| composition | volume of the unit cell, experimental |
|---|---|
| CdTe (wurtzite, P63mc, 4 atoms per cell) | 136.2 Å³, or 34.06 Å³ per atom |
| K3TaS4 (Pnma, 32 atoms per cell, 293 K, diffraction) | 950.7 Å³, or 29.71 Å³ per atom |
| Co2P3H3PbO9 (R3m, hexagonal axes, 54 atoms per cell, 293 K, diffraction) | 623.6 Å³, or 11.55 Å³ per atom |
| BH4C6IClO2F (P-1, 64 atoms per cell, 123 K, diffraction) | 842.2 Å³, or 13.16 Å³ per atom |
| LaPtSi (I41md, 12 atoms per cell, powder XRD) | 261.9 Å³, or 21.82 Å³ per atom |
| PtPb2O4 (Pbam, 28 atoms per cell, diffraction) | 456.4 Å³, or 16.30 Å³ per atom |
| CoBi2SO7 (Pbca, 88 atoms per cell, 293 K, diffraction) | 1216 Å³, or 13.81 Å³ per atom |
| BaZrF6 (Cmme, 32 atoms per cell, 293 K, diffraction) | 480.7 Å³, or 15.02 Å³ per atom |
| HfAl3 (I4/mmm, Z = 4, powder X-ray diffraction) | 272.6 Å³, or 17.04 Å³ per atom |
| PrFe4P12 (Im-3, Z = 2, X-ray diffraction) | 477.3 Å³, or 14.04 Å³ per atom |
| P4S9 (Ia-3, Z = 16, diffraction) | 5452 Å³, or 26.21 Å³ per atom |
| MnFe2O4 (spinel, Fd-3m, Z = 8, ceramic, fired at 1330 C in air) | 616.3 Å³, or 11.01 Å³ per atom |
| Eu3OsO7 (Pna21, Z = 8, diffraction) | 1170 Å³, or 13.29 Å³ per atom |
| Mo3Si (Cr3Si type, Pm-3n, 8 atoms per cell, annealed) | 117.1 Å³, or 14.64 Å³ per atom |
| CeZn5 (P6/mmm, Z = 1, diffraction) | 109.3 Å³, or 18.21 Å³ per atom |
| Mn2O3 (Pbca, Z = 16, 2 K, neutron powder diffraction) | 833.3 Å³, or 10.42 Å³ per atom |
| Na3SbS4 (cubic, I-43m, 16 atoms per cell) | 371.9 Å³, or 23.24 Å³ per atom |
| C5H3AgO3S (P-1, 26 atoms per cell, 293 K, diffraction) | 283.9 Å³, or 10.92 Å³ per atom |
| Fe (bcc, Im-3m, 2 atoms per cell, highest-temperature allotrope) | 25.15 Å³, or 12.58 Å³ per atom |
| C4H9NO2 (P-1, 32 atoms per cell, 150 K, diffraction) | 261.3 Å³, or 8.17 Å³ per atom |
| C5H2N2S2 (P21/c, 44 atoms per cell, 291 K, diffraction) | 574.6 Å³, or 13.06 Å³ per atom |
| InSb (F-43m, 8 atoms per cell, 298 K) | 272 Å³, or 34.00 Å³ per atom |
| KCd13 (NaZn13 type (D2_3), Fm-3c, 112 atoms per cell) | 2617 Å³, or 23.36 Å³ per atom |
| TiCl3 (C2/c, Z = 8, diffraction) | 750.6 Å³, or 23.45 Å³ per atom |